HSE06 gives interstitial H in Cu2MgSiSe3S (space group Cm) a (+/−) CTL above the VBM of 0.99 eV and a (+/−) CTL below the CBM of 1.23 eV.
In the lab, RbFeCl3 (P63/mmc) shows an ordered moment of 2 μB (for Fe, 1.6 K, neutron powder diffraction). HSE06 predicts that monoclinic RbFeCl3 (space group C2/c, No. 15) has a largest magnitude of the magnetisation integrated over one Fe-centred atomic sphere of 3.60 μ_B.
GGA-PBEsol predicts that trigonal Al6PAs2Sb3 (space group P3m1, No. 156) has a wavenumber of the lowest-lying optical phonon at the Brillouin zone centre (negative if imaginary) of 35.84 cm-1, a mean κ_lat (T = 300 K) of 22.22 W/m·K, a 300 K lattice thermal conductivity (LTC) transverse to the c axis of 25.98 W/m·K and an average lattice thermal conductivity of the isotopically pure crystal at 300 K of 22.46 W/m·K.
HSE06 gives tetragonal CuGaTe2(110)/cubic CdSe(110) (remark: this method missed its lab check) a CBO (CuGaTe2 − CdSe) of 1.02 eV.
HSE06 + SOC predicts that tetragonal Nb2Ir2InSb (space group I-42d, No. 122) has a σ_a/τ (undoped, 600 K) of 0.00041 ×10¹⁸ per Ω m s, a σ_a/τ (undoped, 900 K) of 0.020 ×10¹⁸ per Ω m s, an undoped electrical conductivity over relaxation time along the c axis at 600 K of 0.00024 ×10¹⁸ per Ω m s and an undoped electrical conductivity over relaxation time along the c axis at 900 K of 0.012 ×10¹⁸ per Ω m s.
r²SCAN gives trigonal CaAs2O6 (space group P-31m, No. 162) an E_form of -1.9 eV per atom.
r2SCAN+rVV10 shifted to the HSE06 gap predicts that orthorhombic CsTlPdCl4 (space group Pmmm, No. 47) has a direct absorption onset at α = 1 μm⁻¹ of 4.21 eV, a calculated absorption onset relative to the band gap of 1.43 eV, a direct absorption onset at α = 10 μm⁻¹ of 4.54 eV, an optical absorption coefficient for vertical transitions at a wavelength of 589 nm of 0.00 per μm and a theoretical maximum power conversion efficiency of a 0.5 μm thick solar cell from direct absorption of 0.6 %.
r²SCAN gives orthorhombic YRh5Sn2 (space group Immm, No. 71) an yttrium electric field gradient (V_zz) of 8.47 ×10²¹ V/m², an EFG asymmetry parameter η at the Y site of 0.45, a tin electric field gradient (V_zz) of -12.9 ×10²¹ V/m² and an EFG asymmetry parameter η at the Sn site of 0.56.
Stillinger-Weber (force field) gives Cd4Zn3S6Se (space group R3m) (at 1 GPa) a wavenumber of the lowest-lying optical phonon at the Brillouin zone centre (negative if imaginary) of 36.58 cm-1.
r2SCAN shifted to the HSE06 gap gives PdF2 (space group P3121) an ordinary refractive index at 589 nm of 1.97 and an index of refraction for c-polarized light (589 nm) of 2.23.
r2SCAN+rVV10 shifted to the HSE06 gap gives orthorhombic CsCdCmTe3 (space group Cmcm, No. 63) a calculated absorption onset relative to the band gap of 0.18 eV, a direct absorption onset at α = 10 μm⁻¹ of 2.76 eV, an optical absorption coefficient for vertical transitions at a wavelength of 589 nm of 0.00 per μm and a theoretical maximum power conversion efficiency of a 0.5 μm thick solar cell from direct absorption of 12.2 %.
r²SCAN predicts that tetragonal LaPd6Sn (space group P4/mmm, No. 123) has a lanthanum electric field gradient (V_zz) of -0.74 ×10²¹ V/m², an EFG asymmetry parameter η at the La site of 0.00, a La quadrupolar coupling constant C_Q (absolute value) of 3.68 MHz, a highest ν_NQR(La) of 0.789 MHz, a tin electric field gradient (V_zz) of -4.73 ×10²¹ V/m² and an EFG asymmetry parameter η at the Sn site of 0.00.
HSE06 predicts that monoclinic BiTiOsO6 (space group P2_1, No. 4) has a largest site-resolved magnetic moment of 1.31 μ_B, a net magnetization of 0.00 T and an E(lowest non-FM order) − E(FM) of -54 meV per magnetic atom.
r²SCAN predicts that monoclinic Li4CuPu3Se8 (space group C2/m, No. 12) has a number of electrons in occupied 3d states per Cu atom of 9.6, a mean energy of the filled copper 3d states measured from the Fermi level of -2.48 eV, a number of electrons in occupied 6d states per Pu atom of 2.2, a number of electrons in occupied 5f states per Pu atom of 5.3, a mean energy of the filled plutonium 5f states measured from the Fermi level of -1.21 eV and a number of electrons in occupied 4p states per Se atom of 4.7.
r²SCAN predicts that B4 MgSe has a Fröhlich coupling constant α_h of 1.7 and a Fröhlich α for electrons of 0.71.
r2SCAN+rVV10 gives tetragonal CsCuPS4 (space group I4/mcm, No. 140) a d_NN(P–S) of 2.05 Å, a d_NN(Cu–S) of 2.30 Å and a d_NN(Cs–S) of 3.59 Å.
r²SCAN predicts that monoclinic Cu2MnSnSe3S (space group Cm, No. 8) has a modulus of rigidity (G) of 22.6 GPa, a Young's modulus of 60.7 GPa, a negative ratio of transverse to axial strain of 0.34, a density ρ of 5.19 g cm⁻³, a bulk modulus under hydrostatic loading of 63.2 GPa and an elastic anisotropy (universal index) of 0.94.
r2SCAN+SOC gives orthorhombic CsAu2F3 (space group Immm, No. 71) an E_form of -1.2 eV per atom.
r²SCAN gives trigonal Rb3BaMg2F9 (space group P-3m1, No. 164) a volume of 17 A^3/atom.
r2SCAN+rVV10 with HSE06 band edges predicts that substitutional niobium on the molybdenum site (NbMo) in orthorhombic ZnMoTeO6 (space group P2_12_12, No. 18) has a (+/−) CTL above the VBM of 1.49 eV and a (+/−) CTL below the CBM of 2.64 eV.
r2SCAN+rVV10 shifted to the HSE06 gap predicts that triclinic C18H14O2 (space group P-1, No. 2) has a principal refractive index at 589 nm (49° from a) of 1.67, a refractive index for 589 nm light polarised at an angle of 32° to the b-axis of 2.08 and a refractive index (589 nm, 39° from c) of 2.29.
r²SCAN predicts that monoclinic TlCu3Se2 (space group C2/m, No. 12) has a m_h* along b of 0.18 m_e, a hole mass 10° off the c-axis of 2.9 m_e and a hole mass 10° off the bc-plane normal of 6.1 m_e.
r2SCAN with hybrid band edges gives a Sc2O3 gate dielectric on 1L WS2 (remark: a learned potential made the glass; this method failed its lab check) a CBO (Sc2O3 − WS2) of 2.327 eV and a VBO (WS2 − Sc2O3) of 1.36 eV.
r²SCAN predicts that cubic Tb4FeGa6Ge6 (space group Im-3m, No. 229) has a single-axis rms displacement u_rms (Tb, 0 K) of 0.036 Å, a single-axis rms displacement u_rms (Fe, 0 K) of 0.047 Å, a single-axis rms displacement u_rms (Ga, 0 K) of 0.046 Å and a single-axis rms displacement u_rms (Ge, 0 K) of 0.043 Å.